MACE-MPA-0 (machine-learned potential) predicts that Ba₃Au₂Cu₂As₄ (No. 164) has a volume of 26.1 Å^3/atom.
PET-OMAD-S (machine-learned potential) predicts that NiAs-type MgS has a volume of 17.5 Å^3/atom. Experiment gives MgS (Fm-3m) a volume of 17.61 Å³/atom (diffraction).
r2SCAN gives Co₄AsP₃Se₄ (No. 8) a volume of 15.2 Å^3/atom.
mBEEF predicts that alpha-Sn (No. 227) ((111) in-plane biaxial strain of +1%) has a volume of 35.8 Å^3/atom. In the lab, unstrained Sn (Fd-3m) shows a volume of 34.19 Å³/atom (diffraction).